Calculated properties

Calculations on Hf₄N₃ (R-3m) (biaxially strained by -3% in the (0001) plane) with r2SCAN yield a length of lattice vector a of 3.107 Å, a c lattice constant of 31.61 Å, a mass density of 14.25 g/cm^3, a mean nearest-neighbour distance of 2.220 Å, a shortest N–neighbor distance in the first coordination shell of 2.199 Å and a distance from N to its farthest first-shell neighbor of 2.252 Å. Experiment gives unstrained Hf4N3 (ζ, R-3m) a = 3.214, c = 31.12 Å (X-ray powder diffraction).
With PBEsol, we obtain for Au3Zn8 (C2/m) a length of lattice vector a of 8.702 Å, a unit cell dimension b of 3.841 Å, a c lattice constant of 9.918 Å, a mass density of 11.52 g/cm^3, a mean nearest-neighbour distance of 2.700 Å and a lattice parameter β (conventional cell) of 104.4 degrees.
With r2SCAN, we obtain for TaNb₂Mo₃ (Pmma) a length of lattice vector a of 4.625 Å, a unit cell dimension b of 4.482 Å, a c lattice constant of 9.653 Å, a mass density of 10.87 g/cm^3, a mean nearest-neighbour distance of 2.757 Å and a minimum nearest-neighbour distance of 2.753 Å.
Calculations on a N dopant on a S site (site 1 of 3) in BaCaGeS₄ (P2₁/m) (1 of 16 replaced) with HSE06 yield a length of lattice vector a of 6.607 Å, a unit cell dimension b of 6.835 Å, a c lattice constant of 8.284 Å, an average nearest-neighbor distance at the doped site of 1.840 Å and a change in cell volume per atom of -0.917 %.
With HSE06, we obtain for Zr₂TaNbO₈F₂ (P2) (biaxially strained by +0.75% in the (001) plane) a length of lattice vector a of 6.245 Å, a unit cell dimension b of 4.153 Å, a c lattice constant of 7.206 Å, a mass density of 5.529 g/cm^3, a mean nearest-neighbour distance of 1.941 Å and a shortest Zr–neighbor distance in the first coordination shell of 2.028 Å.
Calculations on CoNi₄ (R-3m) (+1.2% strain applied along the [0001] axis) with PBEsol yield a length of lattice vector a of 2.440 Å, a c lattice constant of 30.39 Å, a mass density of 9.341 g/cm^3, a mean nearest-neighbour distance of 2.440 Å, a shortest Co–neighbor distance in the first coordination shell of 2.440 Å and a distance from Co to its farthest first-shell neighbor of 2.455 Å.
Calculations on Ag6GeSO8 (I41/amd) with r2SCAN yield a length of lattice vector a of 6.978 Å, a c lattice constant of 18.29 Å, a mass density of 6.564 g/cm^3, a mean nearest-neighbour distance of 1.861 Å, a shortest Ge–neighbor distance in the first coordination shell of 1.767 Å and a distance from Ge to its farthest first-shell neighbor of 1.767 Å. In the lab, it shows a = 7.149, c = 18.063 Å (diffraction).
Calculations on NiTi (P31m) (at 4 GPa) with PBEsol yield a length of lattice vector a of 7.116 Å, a c lattice constant of 5.233 Å, a mass density of 6.940 g/cm^3, a mean nearest-neighbour distance of 2.445 Å, a shortest Ni–neighbor distance in the first coordination shell of 2.404 Å and a distance from Ni to its farthest first-shell neighbor of 2.829 Å. As measured, NiTi (phase not stated) at ambient pressure has a density of 6.5 g/cm³ (shape-memory alloy).
Calculations on Ir3RhAl6 (P3m1) with r2SCAN yield a length of lattice vector a of 4.171 Å and a c lattice constant of 10.24 Å.
With HSE06, we obtain for Sr₄SnTe₅ (R-3m) a length of lattice vector a of 4.693 Å, a c lattice constant of 57.56 Å, a mass density of 5.023 g/cm^3 and a mean nearest-neighbour distance of 3.309 Å.
Calculations on beta-K2SO4-type thallium selenate with r2SCAN yield a length of lattice vector a of 8.008 Å, a unit cell dimension b of 5.874 Å and a c lattice constant of 11.257 Å. Measurements on it find a = 7.927, b = 6.086, c = 10.934 Å (291 K, diffraction, on the paper's own axes).
Calculations on a Cd dopant on an In site (site 3 of 5) in In₅Al₂P₇ (P1) (1 of 10 replaced) with r2SCAN yield a length of lattice vector a of 4.047 Å, a unit cell dimension b of 7.078 Å, a c lattice constant of 12.34 Å, an average distance from the dopant site to its 4 nearest neighbors of 2.552 Å and a change in cell volume per atom of -0.187 %.